First-principles data

ZnS$_{2}$O$_{6}$·6H$_{2}$O (space group P$\bar{1}$, No. 2) by DFT-HSE06 → calculated lowest direct bandgap 7.32 eV, calculated E$_{g}$ (with SOC) 7.19 eV
Mg$_{3}$K$_{2}$GeAs$_{4}$ (space group C222, No. 21) by DFT-HSE06 → calculated lowest direct bandgap 1.48 eV, calculated E$_{g}$ (with SOC) 1.09 eV
TlInS2 (space group C2/c) by DFT-HSE06 → calculated lowest direct bandgap 2.15 eV, calculated E$_{g}$ (with SOC) 2.05 eV, calculated direct band gap with SOC 2.05 eV [lab value: smallest direct gap 2.28 eV (monoclinic layered, 300 K, optical measurements), band gap 2.23 eV (monoclinic layered, 300 K, optical measurements)]
Sn$_{2}$SiSe$_{4}$ (space group P2$_{1}$/c, No. 14) by DFT-HSE06 → calculated lowest direct bandgap 1.85 eV, calculated E$_{g}$ (with SOC) 1.78 eV, calculated direct band gap with SOC 1.82 eV
BaIrP$_{2}$O$_{8}$ (space group C2/m, No. 12) by DFT-HSE06 → calculated lowest direct bandgap 1.64 eV
Zn$_{2}$SrO$_{3}$ (space group Cmc2$_{1}$, No. 36) by DFT-r2SCAN → calculated lowest direct bandgap 2.12 eV
Li$_{2}$MoO$_{6}$Te (space group P2$_{1}$/c, No. 14), single point on the r2SCAN geometry by PBEsol-1/2 → calculated lowest direct bandgap 3.62 eV
IrCrCuO$_{6}$ (space group P$\bar{3}$1c, No. 163) by DFT-HSE06 → calculated lowest direct bandgap 0.85 eV